Within SCAN+rVV10, Ba2ZnIn [Fm-3m] is found to have a formation energy from the elements of -0.38 eV atom⁻¹. Within SCAN, L12 ScAl3 [Pm-3m] is found to have a formation energy from the elements of -0.47 eV atom⁻¹. Experiment gives it a formation enthalpy of -174 kJ/mol, or -0.451 eV/atom (L12 ordered cubic, 300 K). Within PET-OMAD-S+D3(BJ) (machine-learned potential), Na3YCl6 (sodium yttrium chloride) [R-3] is found to have a formation energy from the elements of -2.12 eV atom⁻¹. PdPtTe3 (palladium platinum telluride) [R-3m] was studied in r2SCAN+rVV10, where its formation energy from the elements equals -0.39 eV atom⁻¹. Within r²SCAN, Rb2Na3InO4 (rubidium sodium indium oxide) [Pnnm] is found to have a formation energy from the elements of -1.53 eV atom⁻¹. TlRhBr6 [C2/m] was studied in r2SCAN+rVV10, where its formation energy from the elements equals -0.50 eV atom⁻¹. NbIrGe (niobium iridium germanide) [Pnma] was studied in GGA-PBEsol, where its formation energy from the elements equals -0.57 eV atom⁻¹. BeP2 (beryllium phosphide) [P2_1/c] was studied in HSE, where its formation energy from the elements equals -0.41 eV atom⁻¹. InAsTe3 [R3m] was studied in r²SCAN, where its formation energy from the elements equals -0.17 eV atom⁻¹. Within r2SCAN+rVV10, FrAlPo2 [C2/c] is found to have a formation energy from the elements of -0.74 eV atom⁻¹. Hf3Mn2Co2 [C2/m] was studied in BEEF-vdW (remark: doubtful: it includes the strain energy of another functional's geometry), where its formation energy from the elements equals 0.04 eV atom⁻¹. intermetallic Ca2NiZn3Ga4 [P-4m2] was studied in r²SCAN, where its formation energy from the elements equals -0.38 eV atom⁻¹.